r2SCAN gives the Hf-Mn-Ga compound Hf2MnGa6 in C2/m, No. 12 a hull distance of 90 meV atom⁻¹, a cohesion energy of 3.98 eV per atom, an electronic DOS g(E_F) of 0.34 per eV per atom, a γ_bare of 7.20 mJ/(mol K²), a D_calc of 9.19 g/cc and a SOC-corrected formation energy of -0.311 eV per atom.
r2SCAN predicts that scandium iron germanide (ScFe6Ge6) in P6/mmm, No. 191 has a hull distance of 0.0 meV atom⁻¹, a cohesion energy of 4.46 eV per atom, an electronic DOS g(E_F) of 0.41 per eV per atom, a γ_bare of 12.7 mJ/(mol K²) and a D_calc of 7.53 g/cc.
PBEsol gives yttrium indium nitride (Y3InN) in Pm-3m, No. 221 a mean coefficient of linear thermal expansion at T = 300 K of 8.519 ×10⁻⁶ K⁻¹, an overall Grueneisen parameter (T = 300 K) of 1.353, a heat capacity at 300 K under constant pressure of 116.80 J/(mol K) and a S(298.15 K) of 162.75 J/(mol K).
r2SCAN predicts that the Mn-Ag-Au compound MnAg3Au4 in I4/mmm, No. 139 has a hull distance of 23 meV atom⁻¹, a cohesion energy of 3.32 eV per atom, an electronic DOS g(E_F) of 0.28 per eV per atom, a γ_bare of 5.28 mJ/(mol K²), a D_calc of 14.12 g/cc and a SOC-corrected formation energy of -0.137 eV per atom.
PBEsol+DMFT at 600 K with a fixed double counting, paramagnetic predicts that hexagonal FeGe in P6/mmm has an E_g (DMFT, paramagnetic) of 0.0 eV, a DMFT quasiparticle mass enhancement m*/m_b of 2.97, a coefficient of the T-linear electronic heat capacity per formula unit in DMFT of 50.2 mJ/(mol K²), a max. local √⟨m_z²⟩ (DMFT) of 2.01 μB and a largest dynamically screened local magnetic moment along a single axis in the paramagnetic phase (DMFT) of 1.19 μB. When it is measured, the band gap is 0 eV (hexagonal kagome (CoSn type), metallic, no gap). When FeGe (P213) is measured, the Sommerfeld coefficient is 10.6 mJ/(mol K²) (at low temperatures, from the heat capacity, on single crystals).
r2SCAN predicts that zirconium nickel arsenide (ZrNiAs) in P63/mmc, No. 194 has a hull distance of 0.0 meV atom⁻¹, a cohesion energy of 5.39 eV per atom, an electronic DOS g(E_F) of 0.09 per eV per atom, a γ_bare of 0.66 mJ/(mol K²) and a D_calc of 7.83 g/cc.
r2SCAN gives the U-Pb compound UPb in I41/amd, No. 141 a hull distance of 87 meV atom⁻¹, a cohesion energy of 4.20 eV per atom, an electronic DOS g(E_F) of 0.98 per eV per atom, a γ_bare of 4.64 mJ/(mol K²), a D_calc of 12.59 g/cc and a SOC-corrected formation energy of -0.062 eV per atom. In the lab, it shows a density of 13.27 g/cm³ (tetragonal, related to α-ThSi2, X-ray density, X-ray powder diffraction). In the lab, UPb (phase not stated) shows a formation enthalpy of -37.6 kJ/mol (298 K).
PET-OMAD-S (machine-learned potential) predicts that In4N3P in Cm, No. 8 has a minimum optical phonon frequency ω_min at the Γ point (imaginary modes negative) of 57.86 cm^-1, a mean coefficient of linear thermal expansion at T = 300 K of 4.376 ×10⁻⁶ K⁻¹, an overall Grueneisen parameter (T = 300 K) of 0.703, a heat capacity at 300 K under constant pressure of 166.40 J/(mol K) and a S(298.15 K) of 208.96 J/(mol K).
r2SCAN predicts that the Na-Ag-Sn compound Na3Ag2Sn4 in C2/m, No. 12 has a hull distance of 4 meV atom⁻¹, a cohesion energy of 2.65 eV per atom, an electronic DOS g(E_F) of 0.18 per eV per atom, a γ_bare of 3.78 mJ/(mol K²), a D_calc of 5.57 g/cc and a SOC-corrected formation energy of -0.205 eV per atom.
r2SCAN predicts that the Ca-Mg-Rh compound Ca8MgRh2 in C2/m, No. 12 has a hull distance of 48 meV atom⁻¹, a cohesion energy of 2.86 eV per atom, an electronic DOS g(E_F) of 0.65 per eV per atom, a γ_bare of 16.9 mJ/(mol K²) and a D_calc of 2.63 g/cc.
PBEsol+DMFT predicts that RhCoPd2As2 in P-4m2 has a Sommerfeld coefficient of 2.520 mJ/(mol K²).
PBEsol+DMFT predicts that nickel palladium selenide (NiPdSe2) in Pnnm, No. 58 has a Sommerfeld coefficient of 5.524 mJ/(mol K²).
PBEsol+DMFT gives CFeLaN(100) surface in P4/nmm, No. 129 (5.4 Å thick film) a Sommerfeld coefficient of 25.780 mJ/(mol K²).
r2SCAN predicts that monoclinic barium magnesium disilicate (Ba2MgSi2O7) has a Cv (T = 50 K) of 44 J/(mol K), a Cv (T = 100 K) of 100 J/(mol K), a Cv (T = 200 K) of 169 J/(mol K), a Cv (T = 298 K) of 212 J/(mol K), a Cv (T = 600 K) of 268 J/(mol K) and a Cv (T = 1000 K) of 287 J/(mol K).
r2SCAN+rVV10 gives barium silver tin selenide (BaAg2SnSe4) in I222, No. 23 a S_vib at 50 K of 78.4 J/(mol K), a S_vib at 100 K of 169.6 J/(mol K), a S_vib at 200 K of 289.6 J/(mol K), a S_vib at 298 K of 365.6 J/(mol K), a S_vib at 600 K of 502.4 J/(mol K) and a S_vib at 1000 K of 604.0 J/(mol K).
r2SCAN predicts that the Sc-Ir-Ag compound Sc6Ir5Ag in Immm, No. 71 has a hull distance of 19 meV atom⁻¹, a cohesion energy of 6.20 eV per atom, an electronic DOS g(E_F) of 0.38 per eV per atom, a γ_bare of 10.7 mJ/(mol K²), a D_calc of 10.88 g/cc and a SOC-corrected formation energy of -0.962 eV per atom.
r2SCAN gives Sr2MgIr3Sb4 in P-4m2 a hull distance of 95 meV atom⁻¹, a cohesion energy of 4.30 eV per atom, an electronic DOS g(E_F) of 0.47 per eV per atom, a γ_bare of 11.0 mJ/(mol K²), a D_calc of 9.07 g/cc and a SOC-corrected formation energy of -0.600 eV per atom.
r2SCAN gives the Ba-Au-In compound Ba2AuIn in P21/m, No. 11 a hull distance of 61 meV atom⁻¹, a cohesion energy of 3.10 eV per atom, an electronic DOS g(E_F) of 0.34 per eV per atom, a γ_bare of 3.20 mJ/(mol K²), a D_calc of 6.48 g/cc and a SOC-corrected formation energy of -0.626 eV per atom.
r2SCAN+rVV10 gives the Ba-Rh-Cu compound Ba4RhCu in P2/m, No. 10 a hull distance of 73 meV atom⁻¹, a cohesion energy of 3.22 eV per atom, an electronic DOS g(E_F) of 0.51 per eV per atom, a γ_bare of 7.26 mJ/(mol K²) and a D_calc of 4.56 g/cc.
r2SCAN, harmonic gives GeMn6N2Zn in P4/mmm, No. 123 a vibrational contribution to the entropy at 298 K using the r²SCAN functional of 280 J/(mol K), a highest zone-centre mode frequency from r²SCAN, neglecting LO–TO splitting of 646 cm^-1, a r2SCAN most negative phonon frequency (0 if no imaginary modes) of 0 cm^-1, a minimum optical phonon frequency at q = 0 (r2SCAN, imaginary given as negative) of 113 cm^-1, a r2SCAN phonon frequency averaged over all modes of 244 cm^-1 and a vibrational zero-point energy at the r²SCAN level of 45.3 meV atom⁻¹.
r2SCAN predicts that CuMg2Se3 in P63/mcm has a hull distance of 112 meV atom⁻¹, a cohesion energy of 3.42 eV per atom, an electronic DOS g(E_F) of 0.39 per eV per atom, a γ_bare of 5.58 mJ/(mol K²) and a D_calc of 4.55 g/cc.
r2SCAN+rVV10 gives Cs2GeS4 in C2/m, No. 12 a S_vib at 50 K of 52.5 J/(mol K), a S_vib at 100 K of 117.6 J/(mol K), a S_vib at 200 K of 208.6 J/(mol K), a S_vib at 298 K of 270.9 J/(mol K), a S_vib at 600 K of 387.1 J/(mol K) and a S_vib at 1000 K of 474.6 J/(mol K).
r2SCAN gives Cu10Sn3 alloyed with Bi at 2 of 6 Sn positions (remark: it fails the test of stability) a volume change vs. the unreacted elements of -9.36 %, an enthalpy of formation of 0.0860 eV/atom and a formation energy relative to competing phases of 0.102 eV/atom.
r2SCAN gives copper vanadium selenide (Cu3V4Se8) in Cm, No. 8 a hull distance of 72 meV atom⁻¹, a cohesion energy of 4.10 eV per atom, an electronic DOS g(E_F) of 0.20 per eV per atom, a γ_bare of 7.2 mJ/(mol K²) and a D_calc of 5.79 g/cc.
PBEsol+DMFT predicts that L12 Pd3V has a Sommerfeld coefficient of 74.44 mJ/(mol K²).
r2SCAN predicts that rhombohedral Th2Fe7 in R-3m has a hull distance of 35 meV atom⁻¹, a cohesion energy of 4.91 eV per atom, an electronic DOS g(E_F) of 0.76 per eV per atom, a γ_bare of 16.20 mJ/(mol K²), a D_calc of 9.86 g/cc and a SOC-corrected formation energy of 0.018 eV per atom.
r2SCAN+rVV10 predicts that amorphous Si68Ca32 oxynitride with 58% N (remark: a learned potential made the glass) has a phonon entropy S_ph (T = 300 K) of 1.70 k_B per atom and a zero-point vibrational energy of 95.5 meV atom⁻¹.
r2SCAN predicts that titanium nickel nitride (Ti6Ni2N) in C2/m, No. 12 has a hull distance of 33 meV atom⁻¹, a cohesion energy of 5.35 eV per atom, an electronic DOS g(E_F) of 0.80 per eV per atom, a γ_bare of 16.92 mJ/(mol K²) and a D_calc of 5.51 g/cc.
r2SCAN predicts that calcium palladium platinum germanide (CaPdPtGe2) in P4/nmm, No. 129 has a hull distance of 0.0 meV atom⁻¹, a cohesion energy of 4.72 eV per atom, an electronic DOS g(E_F) of 0.43 per eV per atom, a γ_bare of 5.05 mJ/(mol K²), a D_calc of 8.60 g/cc and a SOC-corrected formation energy of -0.785 eV per atom.
r2SCAN predicts that calcium vanadium germanide (CaVGe3) in P63/mmc, No. 194 has a hull distance of 69 meV atom⁻¹, a cohesion energy of 4.08 eV per atom, an electronic DOS g(E_F) of 0.38 per eV per atom, a γ_bare of 4.45 mJ/(mol K²) and a D_calc of 5.50 g/cc.
r2SCAN gives titanium iron silicide (TiFe6Si6) in P6/mmm, No. 191 a hull distance of 18 meV atom⁻¹, a cohesion energy of 5.02 eV per atom, an electronic DOS g(E_F) of 0.28 per eV per atom, a γ_bare of 8.6 mJ/(mol K²) and a D_calc of 5.76 g/cc.
r2SCAN predicts that magnesium beryllium selenide (MgBeSe2) in Cm, No. 8 has a S_vib at 50 K of 10.8 J/(mol K), a S_vib at 100 K of 34.0 J/(mol K), a S_vib at 200 K of 76.8 J/(mol K), a S_vib at 298 K of 109.2 J/(mol K), a S_vib at 600 K of 173.6 J/(mol K) and a S_vib at 1000 K of 223.2 J/(mol K).